Measured properties

composition & method & conventional cell volume [Å³] \\
\hline
MgTe (wurtzite, P63mc, Z = 2) & experiment & 130.5 \\
NbC (NaCl type, Fm-3m, Z = 4) & experiment & 89.92 \\
TiTe (NiAs type (B8), P63/mmc, 4 atoms per cell) & experiment & 81.18 \\
SrMg2 (C14 (MgZn2 type), P63/mmc, Z = 4) & experiment & 374.9 \\
PrPt3 (ordered Cu3Au type, Pm-3m, Z = 1) & experiment & 67.2 \\
UPb3 (AuCu3 type, Pm-3m, 4 atoms per cell, X-ray diffraction) & experiment & 109.7 \\
CdH3NO5 (Pbca, Z = 8, diffraction) & experiment & 835.1 \\
Rb (bcc, Im-3m, 2 atoms per cell) & experiment & 184.2 \\
Ba4PrMn3O12 (12R, R-3m, hexagonal axes, Z = 3) & experiment & 830.7 \\
ErPdIn (Fe2P type, P-62m, 9 atoms per cell) & experiment & 189.4 \\
C5H9N9 (P21/m, 46 atoms per cell, 200 K, diffraction) & experiment & 428.9 \\
MgTeMoO6 (P21212, Z = 2, 296 K, diffraction) & experiment & 236.2 \\
CoO (fcc lattice, Fm-3m, 8 atoms per cell) & experiment & 77.85 \\
Li (Im-3m, 2 atoms per cell, 293 K) & experiment & 43.17 \\
NaCuO2 (C2/m, 8 atoms per cell, diffraction) & experiment & 91.5 \\
Li4PbO4 (Cmcm, Z = 4, diffraction) & experiment & 395.6 \\
PrOs2 (MgZn2 type, P63/mmc, 12 atoms per cell) & experiment & 223.2 \\
LiVF6 (R-3, hexagonal axes, Z = 3, powder XRD) & experiment & 288.6 \\
PuWC2 (Pnma, 16 atoms per cell) & experiment & 198.4 \\
Y2CuGe6 (Amm2, 18 atoms per cell, polycrystal, powder X-ray diffraction) & experiment & 343.6 \\
Fe2GeO4 (Fd-3m, Z = 8, diffraction) & experiment & 595.4 \\
C3H5O2N5 (C2/c, Z = 8, 296 K, diffraction) & experiment & 1212 \\
UGaNi (Fe2P type, P-62m, Z = 3, 5 K) & experiment & 156 \\
CuAuSe4 (P21/m, Z = 2, diffraction) & experiment & 260 \\